DFT results

Formula  Symmetry  System  Functional  Remark  Result  experiment
Mn₂CaSr₄O₆S₂  P-4m2, No. 115  neutral vacancy on the Ca sublattice, calcium chemical potential at its upper limit  r²SCAN  -  ΔE_f 3.8 eV  -
zircon-type ZrSiO₄  -  -  PBEsol  -  elastic tensor component C33 466 GPa; elastic tensor component C44 104 GPa; elastic tensor component C66 46.3 GPa  C33 490 GPa (zircon, single crystal, set iii of three), C44 113.6 GPa (zircon), C66 48.5 GPa (ultrasonic pulse superposition and phase comparison)
B₄PAsSb₂  Amm2, No. 38  (010) in-plane biaxial strain of -1.5%  vdW-DF3-opt2  -  volume 15 Å3/atom  -
FeVB₆  Pmn2₁, No. 31  -  r²SCAN  -  mean formation energy of a set of vacancies 0.46 eV  -
La6BiP2Se3  C2/m  -  r2SCAN+rVV10  -  plasma frequency ω_p 3.09 eV; Fermi velocity v_F (rms) 5.26 ×10⁵ m/s; λ × ρ_0 28.5 ×10⁻¹⁶ Ω m²; minimum plasma frequency 2.54 eV; largest principal plasma frequency 3.34 eV; ρ_0λ along the best axis 24.6 ×10⁻¹⁶ Ω m²  -
Pd₁₁CoHf₄  C2/m, No. 12  double counting: fixed, bands: pbesol, kelvin: 600  PBEsol+DMFT at 600 K with a fixed double counting, paramagnetic  -  gap in the paramagnetic DMFT spectral function 0.0 eV; mass enhancement m*/m from DFT+DMFT 1.70; DMFT electronic specific heat coefficient per formula unit 24.4 mJ/(mol K²); maximum persistent local moment μ_loc (one Cartesian component, paramagnetic DMFT) 0.65 Bohr magnetons; maximum instantaneous local moment along a single axis (DMFT) 1.49 Bohr magnetons  -
NpLi₇O₆  R3, No. 146  -  r²SCAN  -  magnetic moment at the Np site 1.82 Bohr magnetons  -
GdB3O6  C2/c  -  HSE06  -  clamped-ion dielectric permittivity ε(∞) 3.08; refr. index 1.76; optical anisotropy Δn 0.087; R (below E_g) 0.075; electronic polarisability 9.58 Å³ per formula unit  -
MoHfAs  P-62m, No. 189  -  r²SCAN  -  computed E_g (with SOC) 0.00 eV  -
Ca₂Sr₂Sb₂S  I4/mmm, No. 139  -  r2SCAN+rVV10  -  effective mass of conduction electrons within the a–b plane 0.23 m₀; m_e* along c 1.0 m₀  -
GaMn₄Hf₅  P4/mmm, No. 123  -  r²SCAN  -  density of states at the Fermi level with spin-orbit coupling 0.70 per eV per atom  -
ZnHg₂O₃  Cmc2₁, No. 36  -  r2SCAN + SOC  The undoped crystal's own electrons and holes change the coefficient by 10 μV/K or more up to 10²⁰ per cm³ at 300 K, up to 10²⁰ at 600 K and up to 10²¹ at 900 K, and the second set's often at heavier doping and lower temperature too. Those values, of which some even have their sign reversed, hang on the gap, and on giving electrons and holes the same relaxation time. r2SCAN usually makes a gap too narrow. HSE06 gives these bands a gap of 0.08 eV  intrinsic S_cc(300 K) -22 uV/K; intrinsic S_cc(600 K) -86 uV/K; intrinsic S_cc(900 K) -96 uV/K  -
Na3In3IrO8  R-3m  -  r²SCAN  -  energy above the ground-state hull 36 meV/atom; cohesive energy (E_coh) 4.34 eV per atom; crystal density 6.27 g/cm³; DFT+SOC formation energy -1.667 eV per atom  -
AgSr₂P  R-3m, No. 166  -  r2SCAN+rVV10  -  conduction-band effective mass 0.29 m₀  -
Ag₃BrF₅  C2/m, No. 12  -  r²SCAN  -  average Bader charge of Ag 1.14 e; average Bader charge of Br -0.16 e; average Bader charge of F -0.65 e  -
Ba4InSbO8  Cmmm  -  r²SCAN  -  absolute value of the nuclear quadrupole coupling constant of antimony 34.0 MHz; highest zero-field quadrupole resonance frequency of the Sb nuclei 10.1 MHz  -
GdYWO₆  P2₁2₁2₁, No. 19  random substitutional alloy  r²SCAN  -  mean nearest-neighbour Gd–O distance 2.36 angstrom; mean nearest-neighbour Y–O distance 2.34 angstrom  -
Al₂Pd₈Mn  C2/m, No. 12  -  r²SCAN  -  N(E_F) 0.38 per eV per atom  -
Co2SbAs  Pmma  -  r²SCAN  -  formation enthalpy 0.0 eV per atom  -
TlInS₂ (thallium indium sulfide)  R-3m, No. 166  -  HSE06  -  computed band gap 1.3 eV  TlInS2 (monoclinic layered, C2/c): band gap 2.23 eV (300 K, optical measurements)
Cu₃CoSc₄  P4/mmm, No. 123  -  r²SCAN  metallic, and in good metals electrons carry most of the heat  B/G ratio 2.05; longitudinal sound velocity v_L 5.45 km s⁻¹; transverse elastic wave velocity v_t 2.96 km s⁻¹; average sound velocity 3.30 km s⁻¹; θ_Debye 385 K; κ_min 0.97 W m-1 K-1  -
C₁₇H₁₂N₂  P-1, No. 2  -  r2SCAN+rVV10  -  conduction-band effective mass 5.90 m₀  -
CsNaNbOF5  Pbcn  -  r²SCAN  -  number of 2p electrons per fluorine atom in filled states 5.6; DOS-weighted average of E − E_VBM over occupied F 2p states -2.13 eV  -
Fe2OF3  Pmn21  -  r2SCAN+U  -  Curie-Weiss temperature θ_CW -696 K  -